Formula; Symmetry; System; Theory; Remark; Result; experiment
TaRuPtPd; Pmmm; neutral Ru-on-Ta antisite, 32-atom cell; r²SCAN; -; density of states within about 0.4 eV of the Fermi level 0.782 states/eV per atom; -
Te8 V9; No. 1; -; r2SCAN+rVV10; -; net moment 0.00 μB per atom; -
Ga5 Mg1 Pd1; No. 123; -; r²SCAN; -; "plasma frequency 6.90 eV; rms Fermi velocity 10.3 ×10⁵ m/s; resistivity times mean free path 11.1 ×10⁻¹⁶ Ω m²; lowest plasma frequency 6.89 eV; highest plasma frequency 6.90 eV; resistivity times mean free path along best axis 10.8 ×10⁻¹⁶ Ω m²"; -
tetragonal PbTiO₃; No. 99; biaxially strained by +1% in the (100) plane; r²SCAN; -; "lowest optical phonon at the zone centre (negative if imaginary) 97.75 cm⁻¹; mean lattice thermal conductivity at 300 K 5.339 W/(m K); lattice thermal conductivity across the c axis at 300 K 6.213 W/(m K); lattice thermal conductivity along the c axis at 300 K 3.591 W/(m K); mean lattice thermal conductivity at 300 K with a single isotope of each element 5.352 W/(m K)"; unstrained PbTiO3 (P4mm): thermal conductivity = 2 W/(m K) (single crystal)
orthorhombic NiSi(001) on a tetragonal HgCdTe₂(001) [zincblende (100)] substrate, lattice match 2; -; -; r2SCAN+rVV10 with HSE06 band edges; this method failed a lab check: a barrier's change between two metals on one substrate; "electron barrier -0.370 eV; hole barrier 0.803 eV"; -
thortveitite-type Mn₂V₂O₇; -; -; HSE06; -; theoretical band gap 2.18 eV; band gap = 1.75 eV (beta, monoclinic thortveitite-like, powder, UV-vis diffuse reflectance)
RbF2; I4/mmm; -; r²SCAN; -; largest spin moment within a sphere 0.48 μB; -
C₇H₅ClO₃; No. 14; -; r2SCAN+rVV10; -; "electron mass (at 16° from a) 5.2 m_e; electron mass (along b) 5.4 m_e; electron mass (at 16° from the normal to the ab plane) 7.4 m_e"; -
Ge1 N3 Sc4; No. 194; -; r²SCAN; -; "unscreened plasma energy of free electrons 3.37 eV; least unscreened plasma energy over polarisations 1.44 eV; lowest plasmon 13.61 eV; plasmonic quality −ε1/ε2 at 633 nm 0.31; sunlight absorbed by an opaque piece 51 %; daylight through a 10 nm film 53 %"; -
Ga4 Mn1 O8; No. 12; -; r2SCAN+U; -; "mean Bader charge (Mn) 2.05 e; mean Bader charge (Ga) 1.99 e; mean Bader charge (O) -1.25 e"; -
Ge3 La2 Pt4 Si1; No. 115; -; r²SCAN; -; "interband ε2 (0.5 eV) 58; interband ε2 (0.75 eV) 43; interband ε2 (1 eV) 26; interband ε2 (1.25 eV) 19; interband ε2 (1.5 eV) 16; interband ε2 (2 eV) 12"; -
As1 S3 Sb1; No. 62; (001) surface, top layer S, then AsS; r2SCAN+rVV10; -; outer atoms move out from slab middle (S) 0.00 Å; -
Cd1 Ce2 O2 Se2; No. 137; -; r²SCAN; -; "cohesive energy 5.39 eV/atom; density 6.40 g/cm³"; -
Fe2 O5; No. 44; -; r2SCAN+U; -; "density 3.87 g/cm³; energy above competing phases 488 meV/atom"; -
CuNiSnO4; Imma; -; r2SCAN+U; -; "mean Bader basin volume (Cu) 11.2 Å³; mean Bader basin volume (Ni) 8.6 Å³; mean Bader basin volume (Sn) 9.8 Å³; mean Bader basin volume (O) 12.2 Å³"; -
F8 K2 P1; No. 12; -; r²SCAN; -; magnetisation 0.066 T; -
Au1 Pd6 Ta1; No. 123; -; r²SCAN; -; "interband ε2 (3 eV) 18; interband ε2 (5 eV) 6.4"; -
Ag1 Br6 K2 Mo1; No. 166; -; r2SCAN+U+rVV10; -; net moment 0.00 μB per atom; -
amorphous Ti42Bi33Nb25 oxide; -; -; r2SCAN+rVV10; "a learned potential made the glass; this method failed its lab check; its conductivities tend to be low"; "Allen-Feldman thermal conductivity at 300 K 0.789 W/(m K); thermal diffusivity at 300 K 0.337 mm²/s"; -
As1 Ga1 In3 N3; No. 6; -; rev-vdW-DF2; -; density of states within about 0.4 eV of the Fermi level 0.111 states/eV per atom; -
Ag1 Te5 Y6; No. 12; -; r2SCAN+rVV10; -; "unscreened plasma energy of free electrons 2.30 eV; least unscreened plasma energy over polarisations 2.22 eV; lowest plasmon 15.48 eV; plasmonic quality −ε1/ε2 at 633 nm 0.02; sunlight absorbed by an opaque piece 57 %; daylight through a 10 nm film 58 %"; -
Ag2 Ge1 Hg1 S2 Te2; No. 42; -; GW (G₀W₀@HSE06); -; "theoretical least direct gap 0.81 eV; quasiparticle weight at valence top 0.76; quasiparticle weight at conduction bottom 0.78"; -
Mg1 Pd2; No. 139; -; r²SCAN; -; "permittivity at 633 nm (ε1) -6.5; permittivity at 633 nm (ε2) 13"; -
Ca2 O4 Sn1; No. 26; -; r²SCAN; -; energy of formation -2.68 eV per atom; -
AmAgZnP2; P3m1; -; r²SCAN; -; "site moments (Am) 6.07 μB; site moments (Ag) -0.06 μB"; -
Ag2 Al1 Si1 Zn4; No. 187; -; SevenNet-l3i5 (machine-learned potential); -; volume 17.1 Å³ per atom; -
delta-LiAlO₂; -; (110) surface, thickness t = 5.5 Å; r²SCAN; -; surface energy 2.10 J/m²; -
Ca1 Hf1 O3; No. 148; at 600 kelvin; r²SCAN; -; "lattice thermal conductivity 4.8 W/(m K); isotopically pure lattice thermal conductivity 4.8 W/(m K); lattice thermal conductivity in 100 nm grains 3.3 W/(m K); lattice thermal diffusivity 1.7 mm²/s; isochoric heat capacity 2.87 MJ/(m³ K); heat capacity weighted anharmonic linewidth percent of frequency 3.9"; -
Al2 Cu2 O3 S1; No. 8; -; optB86b-vdW; doubtful: it includes the strain energy of another functional's geometry; energy of formation -1.77 eV per atom; -
Li8 N2 Te1; No. 109; C replacing N; r2SCAN with HSE06 band edges; -; emission width at 300 K (hole capture at charge -1) 0.49 eV; -
F1 In1 O3 Se1; No. 2; -; r²SCAN; -; "bulk over shear modulus 1.48; longitudinal sound speed 4.25 km/s; transverse sound speed 2.53 km/s; mean sound speed 2.80 km/s; Debye temperature 343 K; minimum lattice thermal conductivity 0.88 W/(m K)"; -
Ti1 W1; No. 38; -; r²SCAN; -; "interband ε2 (0.5 eV) 129; interband ε2 (0.75 eV) 85; interband ε2 (1 eV) 49; interband ε2 (1.25 eV) 32; interband ε2 (1.5 eV) 23; interband ε2 (2 eV) 18"; -